DFT-r2SCAN predicts that monoclinic CsLiHgF4 (P2_1/m) has a quadrupole coupling size (Li) of 0.066 MHz and a highest NQR line (Li) of 0.033 MHz.
r2SCAN with hybrid band edges gives the a-Y0.8Al0.2O1.5/GaN insulator-semiconductor interface (remark: a learned potential made the glass; this method failed a lab check: barrier for electrons) an electron barrier of 1.846 eV.
GW (G0W0 from r2SCAN) gives monoclinic LaAu2AlO4 (C2/m) a theoretical smallest direct gap of 2.588 eV.
DFT-r2SCAN gives tetragonal MnZn2Ga (I4/mmm) a field gradient Vzz (Mn) of -0.35 ×10²¹ V/m², a field gradient's asymmetry (Mn) of 0.00, a quadrupole coupling size (Mn) of 2.82 MHz, a highest NQR line (Mn) of 0.847 MHz, a field gradient Vzz (Zn) of -0.75 ×10²¹ V/m² and a field gradient's asymmetry (Zn) of 0.00.
r2SCAN+rVV10 with HSE06 band edges predicts that Te vacancy in InSiTe3 (P-31m) (in the growth that favours it most) has a formation energy with Fermi level in mid gap of 1.45 eV.
DFT-r2SCAN gives monoclinic DyTiO3Cl (C2/m) (remark: 4f levels left out) an energy above hull of 0.0 meV/atom and a density of 5.47 g/cm³.
DFT-r2SCAN predicts that the (101) orthorhombic ErMnGe surface (Pnma) has a surface energy of 1.33 J/m².
DFT-r2SCAN predicts that the Vac_Ge[0] defect in cubic In4GeS4 (Pa-3) (Ge-rich growth conditions) has a change of net moment of 0.0 μB.
DFT-r2SCAN gives monoclinic In4Sb2S9 (P2_1/m) a theoretical band gap of 1.07 eV.
r2SCAN+rVV10 predicts that trigonal YMgInCl6 (P-31c) has a mean Bader basin volume (Y) of 14.0 Å³, a mean Bader basin volume (Mg) of 5.5 Å³, a mean Bader basin volume (In) of 31.3 Å³ and a mean Bader basin volume (Cl) of 34.0 Å³.
DFT-HSE06 gives SrB2O4 (Pbcn) an electronic permittivity of 2.57, a refractive index of 1.60, a birefringence of 0.135, a reflectance below the gap of 0.054 and an electronic polarisability of 7.05 Å³ per formula unit. As measured, it has a refractive index of 1.65 (powder, at 589 nm, middle principal value, grain immersion).
DFT-r2SCAN gives tetragonal Hf2VPt (P4/mmm) a theoretical band gap of 0.00 eV.